{"formula": "CaPd5 (P6/mmm, 6 atoms per cell, diffraction)", "source": "lab-measured", "unit cell volume": "96.91 Å³, or 16.15 Å³ per atom"}
{"formula": "TaGaNi2 (Fm-3m, Z = 4, diffraction)", "source": "lab-measured", "unit cell volume": "208.8 Å³, or 13.05 Å³ per atom"}
{"formula": "TlTi3C (cubic antiperovskite, Pm-3m, Z = 1)", "source": "lab-measured", "unit cell volume": "74.57 Å³, or 14.91 Å³ per atom"}
{"formula": "Ho3InN (Pm-3m, 5 atoms per cell, diffraction)", "source": "lab-measured", "unit cell volume": "107.9 Å³, or 21.58 Å³ per atom"}